We ran r²SCAN+rVV10 on Pt2 Sb3 V1 (Imm2) and found that its density is 10.58 g/cm³, its cohesive energy is 4.71 eV/atom and its states at Fermi level is 0.37 per eV per atom.
When Zr6O11 (Pmm2) is calculated with r²SCAN, the refractive indices for light polarised (along a) is 2.667, the refractive indices for light polarised (along b) is 2.723 and the refractive indices for light polarised (along c) is 2.313.
When Ga2 S1 Si1 (I-42d) is calculated with HSE06 + spin-orbit coupling, the mean electron mass is 0.46 electron masses.
When α-Fe2O3 (R-3c) is calculated with r²SCAN+U, the density is 5.23 g/cm³ and the energy above competing phases is -110 meV/atom. As measured, Fe2O3 (R-3c) has a density of 5.25 g/cm³ (288 to 293 K).
We ran r²SCAN on Ce2NbReN6 (P21/c) and found that its interband ε2 (0.5 eV) is 32, its interband ε2 (0.75 eV) is 23, its interband ε2 (1 eV) is 18, its interband ε2 (1.25 eV) is 13, its interband ε2 (1.5 eV) is 9.6 and its interband ε2 (2 eV) is 14.
We ran r²SCAN on AgAlSiS4 (I-4) (remark: without LO-TO splitting) and found that its top optical phonon is 524 cm⁻¹.
We ran r²SCAN+U+rVV10 on Cl8 Cu2 Sn1 Tl1 (P-1) and found that its calculated band gap is 0.45 eV.
When Ag1 F2 O6 S2 (P-1) is calculated with r²SCAN+rVV10, the mean Bader basin volume (Ag) is 15.2 Å³, the mean Bader basin volume (S) is 3.7 Å³, the mean Bader basin volume (O) is 15.7 Å³ and the mean Bader basin volume (F) is 14.9 Å³.
When interstitial W in N4 Sr3 W1 (Pmn2_1) is calculated with r²SCAN with HSE06 band edges (remark: further charges may be stable), the zero phonon line (hole capture at charge +1) is 1.85 eV, the relaxation energy (hole capture at charge +1) is 0.47 eV, the mean phonon energy (hole capture at charge +1) is 50 meV, the lower bound on the Huang Rhys factor (hole capture at charge +1) is 9.4, the classical barrier to nonradiative capture (hole capture at charge +1) is 1.01 eV and the emission peak if radiative (hole capture at charge +1) is 1.38 eV.
We ran PBEsol on HSE06 bands on holes in B4 Mg1 (Pnma) (remark: Along at least one direction, the mobility isn't converged) and found that its drift mobility at 300 K is 320 cm²/(V s), its weighted mobility at 300 K is 72 cm²/(V s), its diffusion coefficient at 300 K is 8.3 cm²/s, its momentum relaxation time at 300 K is 51 fs, its conductivity mass at 300 K is 0.28 m_e and its density of states mass of all valleys at 300 K is 0.37 m_e.
When F6 Nb1 Zn1 (P312) (at 10 GPa) is calculated with PBEsol+DMFT, the largest lasting moment of a d shell in the paramagnet is 0.932 μB and the largest instantaneous moment of a d shell is 1.334 μB.
When Ga1 In1 N4 Sc1 Y1 (Pm) is calculated with LAK, the volume is 15.3 Å³ per atom.
When Sc6Al2N (Fm-3m) is calculated with r²SCAN, the magnetisation is 0.055 T and the spin polarisation at Fermi level is 2 %.
When C4 Hf4 Mo1 N2 Nb1 (C2) is calculated with r²SCAN+SOC (remark: doubtful: it includes the strain energy of another functional's geometry), the energy of mixing from Hf4NbMoN6 and Hf4NbMoC6 in the Amm2 structure is -4.245 meV/atom.
We ran HSE06 + spin-orbit coupling on electrons in LaMg3Sb3 (R-3) and found that its highest power factor over relaxation time (300 K) is 28 ×10¹⁰ W/(m K² s), its highest power factor over relaxation time (600 K) is 46 ×10¹⁰ W/(m K² s) and its highest power factor over relaxation time (900 K) is 59 ×10¹⁰ W/(m K² s).
When Al2 As5 Ga2 In1 (I-4m2) is calculated with r²SCAN, the energy of formation is -0.50 eV per atom.
When Ca3V2O8 (C2/m) is calculated with N12, the energy of formation is -2.75 eV per atom. Experimentally, Ca3V2O8 (R3c) has a formation enthalpy of -3780 kJ/mol (298 K, thermochemical tables).
When F on Se's site in CdZnSe2 (Cm) (site 2a at 0.44 0 0.79) is calculated with HSE06, the transition level above valence band (+1/-1) is 1.72 eV and the transition level below conduction band (+1/-1) is 0.12 eV.
We ran r²SCAN on Cs2 Ir1 O4 Pd1 (Amm2) and found that its volume is 24.5 Å³ per atom.
We ran r²SCAN+rVV10 on C10H10Br2Cu2N2 (P-1) and found that its shear modulus is 6.0 GPa, its Young's modulus is 16.3 GPa, its Poisson ratio is 0.35, its density is 2.69 g/cm³, its hydrostatic bulk modulus is 16.3 GPa and its universal anisotropy index is 6.8.
We ran r²SCAN+rVV10 on Bi1 Ca2 O1 Sb1 Sr2 (I4mm) (evaluated at temperature T = 600 K) and found that its frequency below which heat is carried (50%) is 42 cm-1 and its frequency below which heat is carried (90%) is 191 cm-1.
We ran r²SCAN on spinel MnSc2S4 and found that its largest spin moment within a sphere is 4.22 μB. When MnSc2S4 (Fd-3m) is measured, the ordered moment is 5.27 μB (cubic spinel, single crystal, for Mn, 1.38 K, single-crystal neutron diffraction refinement).
When Ag2Ga2TeS3 (C2) is calculated with r²SCAN+rVV10, the density is 5.19 g/cm³, the energy above competing phases is 24 meV/atom and the cohesive energy is 3.54 eV/atom.
When Al2 Cd1 O4 (Imma) is calculated with LDA, the mean electron mass is 0.29 electron masses.